DFT results

ordered Hg0.75Cd0.25S (I-42m, tetragonal), (001)-oriented surface; r2SCAN+rVV10; surface semilocal electron affinity 5.47 eV; surface semilocal ionisation energy 5.67 eV
HgCdZn(SH)S2Cl (Pm, monoclinic), (001)-oriented surface; r2SCAN+rVV10 (remark: from the mean of two unlike faces); surface semilocal electron affinity 4.58 eV; surface semilocal ionisation energy 6.40 eV
Cu2O (cuprous oxide) (Pn-3m, cubic), (111)-oriented surface; r2SCAN; surface semilocal electron affinity 4.16 eV; surface semilocal ionisation energy 4.90 eV [observed: surface ionisation energy 5.78 eV ((111) face, 90 K, 6 eV laser photoemission); Cu2O (cuprite, Pn-3m): surface electron affinity 3.1 eV (300 K, approximate)]
La4O4Se3 (Amm2, orthorhombic), (100)-oriented surface; r2SCAN+rVV10 (remark: a learned potential puts a cut that couldn't be used 0.14 J/m² lower); surface semilocal electron affinity 3.07 eV; surface semilocal ionisation energy 4.64 eV
Ga2Te5 (digallium pentatelluride) (I4/m, tetragonal), (110)-oriented surface; r2SCAN+rVV10 (remark: about 0.6 eV more on a face of like energy); surface semilocal electron affinity 4.02 eV; surface semilocal ionisation energy 5.20 eV
Pb2Sb2O7 (lead antimonate) (Ima2, orthorhombic), (110)-oriented surface; r2SCAN; surface semilocal electron affinity 2.77 eV; surface semilocal ionisation energy 5.25 eV